Crystal & Space group & System & observed & Method & Remark & Result \\
\hline
orthorhombic CaAl$_{4}$O$_{7}$ (calcium dialuminate) & No. 31 & - & - & DFT (r2SCAN) & - & n(Al 3p) per atom summed over filled states 0.7; DOS-weighted average of E − E$_{VBM}$ over occupied Al 3p states -3.04 eV; n(O 2p) per atom summed over filled states 5.2; DOS-weighted average of E − E$_{VBM}$ over occupied O 2p states -2.07 eV \\
Hf–Ti–O glass (20.7 at.% Hf, 12.7 at.% Ti and 66.7 at.% O) & - & - & - & r2SCAN+rVV10 & a learned potential made the glass; this method failed its lab check; its conductivities tend to be low & 100 K thermal conductivity by the Allen-Feldman (AF) method 0.387 W/m·K; 150 K thermal conductivity by the Allen-Feldman (AF) method 0.556 W/m·K; 200 K thermal conductivity by the Allen-Feldman (AF) method 0.688 W/m·K; 250 K thermal conductivity by the Allen-Feldman (AF) method 0.786 W/m·K; 400 K thermal conductivity by the Allen-Feldman (AF) method 0.950 W/m·K; 500 K thermal conductivity by the Allen-Feldman (AF) method 1.00 W/m·K \\
Li2AgCuS2 & Ibam & - & - & DFT (r2SCAN) & - & energy above hull (E$_{hull}$) 29 meV/atom; atomization energy per atom 3.46 eV atom⁻¹; volumetric mass density 4.08 g/cm^3 \\
cubic Mg$_{3}$O$_{4}$V & No. 221 & - & - & hybrid DFT (HSE06) & - & largest sphere-integrated V moment magnitude 2.19 μ_B \\
monoclinic BiPt$_{2}$Sr$_{2}$ & No. 15 & - & - & r2SCAN+rVV10 & - & n(Pt 5d) per atom summed over filled states 9.3; occupied Pt 5d band center relative to the Fermi level -2.95 eV; n(Bi 6s) per atom summed over filled states 1.8; occupied Bi 6s band center relative to the Fermi level -11.38 eV; n(Bi 6p) per atom summed over filled states 4.0; occupied Bi 6p band center relative to the Fermi level -3.04 eV \\
monoclinic Cu$_{2}$S$_{5}$Sr$_{2}$Zr & No. 12 & - & - & DFT (r2SCAN) & - & phonon free energy F$_{ph}$(50 K) 33 meV/atom; phonon free energy F$_{ph}$(100 K) 29 meV/atom; phonon free energy F$_{ph}$(200 K) 10 meV/atom; phonon free energy F$_{ph}$(298 K) -19 meV/atom; phonon free energy F$_{ph}$(600 K) -152 meV/atom; phonon free energy F$_{ph}$(1000 K) -387 meV/atom \\
β-Al$_{0.5}$Ga$_{1.5}$O$_{3}$–β-Al$_{0.25}$In$_{0.25}$Ga$_{1.5}$O$_{3}$ heterointerface on a (−201) β-Al$_{0.5}$Ga$_{1.5}$O$_{3}$ substrate & - & - & - & a dielectric-dependent hybrid + SOC & this method failed a lab check: barrier for holes & valence band offset of β-Al$_{0.5}$Ga$_{1.5}$O$_{3}$ with respect to β-Al$_{0.25}$In$_{0.25}$Ga$_{1.5}$O$_{3}$ -0.142 eV \\
orthorhombic CoFeO$_{5}$P & No. 62 & at 600 K & - & r2SCAN+U & - & median free path of the heat carriers 8.6 nm; median phonon group velocity (heat-carrying modes) 3.3 km/s; median lifetime of heat-carrying phonons 2.4 ps \\
monoclinic AgAl & No. 6 & - & AgAl (R-3m): volume = 17.18 Å³/atom (diffraction) & DFT (r2SCAN) & - & V/N 16.4 Å^3/atom \\
Rb2C6O4Br2·2H2O & P21/c & - & - & r2SCAN+rVV10 and r2SCAN & - & Frohlich coupling strength for holes 8.37; mean longitudinal optical phonon energy 28 meV \\
lisiguangite (BiCuPtS$_{3}$) & - & (001) face, 18.7 Å film & - & DFT (PBEsol) & - & CBM depth below vacuum 4.52 eV \\
P-4m2 InGaAs2(001) [zincblende (100)] on I-42d CdSnAs2(100), fit 4 & - & - & - & r2SCAN+rVV10 with dielectric-dependent hybrid r2SCAN band edges & not checked against measurements & valence band offset of InGaAs$_{2}$ with respect to CdSnAs$_{2}$ -0.03 eV; conduction band offset of InGaAs$_{2}$ with respect to CdSnAs$_{2}$ 0.37 eV \\
tetragonal Ca$_{7}$Mg & No. 139 & - & - & DFT (r2SCAN) & - & B$_{0}$ 19 GPa \\
monoclinic BaClO$_{4}$Tc & No. 12 & - & - & DFT (r2SCAN) & - & ΔH$_{f}$ -2.14 eV atom⁻¹ \\
monoclinic Ga$_{3}$InO$_{6}$ & No. 8 & - & (In0.25Ga0.75)2O3 (alloy): band gap = 4.55 eV (film); In0.5Ga1.5O3 (alloy, monoclinic beta-Ga2O3 type (dominant), C2/m): band gap = 4.55 eV (film) & hybrid DFT (HSE06) & - & calculated minimum direct energy gap 3.61 eV; calculated electronic band gap E$_{g}$ with SOC included 3.35 eV \\
rhombohedral RbNbO$_{3}$ (rubidium niobate) & No. 160 & - & RbNbO3 (P-1): volume = 17.27 Å³/atom (diffraction) & r2SCAN0 & - & V/N 13.4 Å^3/atom \\
orthorhombic Cu$_{3}$La & No. 63 & - & - & DFT (r2SCAN) & - & volumetric mass density 7.79 g/cm^3; formation energy ΔE$_{cp}$ relative to the most competing phases 25 meV/atom; atomization energy per atom 4.04 eV atom⁻¹; D(E$_{F}$) 0.47 per eV per atom \\
monoclinic S$_{5}$SeTiZr$_{2}$ & No. 8 & - & - & rVV10 & - & lowest optical-branch frequency at the BZ center (negative for an imaginary mode) -28.10 cm^-1 \\
orthorhombic P$_{2}$SeSi$_{2}$ & No. 44 & - & - & r2SCANh & - & magnetic moment 0.00 μB/atom \\
tetragonal Fe$_{4}$Pd$_{5}$Pt & No. 123 & - & - & DFT (r2SCAN) & - & CIELAB lightness L* 84; CIELAB a* 1; CIE 1976 b* coordinate 3; metric chroma C*$_{ab}$ 4 \\
monoclinic MgWO$_{4}$(010)/monoclinic ZnWO$_{4}$(010) interface & - & - & - & r2SCAN+rVV10 & - & separation work 1.54 J/m^2; shortest film–substrate distance 2.14 Å; interface dipole barrier -0.179 eV \\
monoclinic AlAs$_{2}$In$_{2}$Sb (010) & No. 8 & 8.6 Å film & - & HSE12 & - & calculated energy band gap 1.85 eV \\
hexagonal Mg$_{2}$O$_{8}$Ti$_{3}$ & No. 186 & Ti-site Nb & - & r2SCAN with HSE06 band edges & further charges may be stable & zero-phonon transition energy for hole capture by the q = 0 defect 3.50 eV; reorganisation energy λ for hole capture by a centre of charge 0 0.94 eV; mean energy of the phonons coupled to hole capture by a centre of charge 0 70 meV; lower limit of the Huang-Rhys parameter for hole capture at q = 0 13.4; classical NMP hole-capture barrier (initial charge state 0) 1.73 eV; emission peak energy for radiative hole capture in charge state 0 2.56 eV \\
hexagonal TiTe (titanium monotelluride) & No. 194 & - & - & DFT (r2SCAN) & - & worst-axis ρ$_{0λ}$ 51.6 ×10⁻¹⁶ Ω m² \\
Si–Zr–O–N glass (30.8 at.% Si, 8.2 at.% Zr, 26.8 at.% O and 34.1 at.% N) & - & - & - & DFT (r2SCAN) & a learned potential made the glass & low-frequency dielectric constant 9.810 \\
tetragonal NbRu$_{2}$Sc & No. 123 & - & - & DFT (r2SCAN) & - & worst-axis ρ$_{0λ}$ 17.3 ×10⁻¹⁶ Ω m² \\
TiS5 & Cmcm & - & - & rev-vdW-DF2 & - & V/N 20.2 Å^3/atom \\
B–Si–Y–O glass (23.3 at.% B, 8.8 at.% Si, 6.1 at.% Y and 61.8 at.% O) & - & - & - & r2SCAN+rVV10 & a learned potential made the glass & harmonic phonon specific heat at 500 K 0.927 J/(g K); harmonic phonon specific heat at 600 K 0.996 J/(g K) \\
monoclinic La$_{2}$O$_{2}$(SO$_{4}$) (lanthanum oxysulfate) & No. 15 & - & - & r2SCAN+rVV10 & - & ΔH$_{f}$ -3.02 eV atom⁻¹ \\
rhombohedral Li$_{4}$Sb$_{2}$Sr & No. 166 & - & - & DFT (r2SCAN) & - & electron effective mass 0.38 m_e \\
half-Heusler RuSbV & - & at 300 K & - & DFT (r2SCAN) & - & frequency below which phonons contribute 50% of κ$_{L}$ 73 cm^-1; frequency below which phonons contribute 90% of κ$_{L}$ 159 cm^-1 \\
ZrSe5 & Cmcm & - & - & r2SCAN + SOC & The undoped crystal's own electrons and holes change the coefficient by 10 μV/K or more up to 10¹⁸ per cm³ at 300 K, up to 10¹⁹ at 600 K and up to 10²⁰ at 900 K, and the second set's often at heavier doping and lower temperature too. Those values, of which some even have their sign reversed, hang on the gap, and on giving electrons and holes the same relaxation time. r2SCAN usually makes a gap too narrow. HSE06 gives these bands a gap of 0.19 eV & Seebeck tensor component S$_{cc}$ at 300 K without doping 75 μV/K; Seebeck tensor component S$_{cc}$ at 600 K without doping 53 μV/K; Seebeck tensor component S$_{cc}$ at 900 K without doping 33 μV/K \\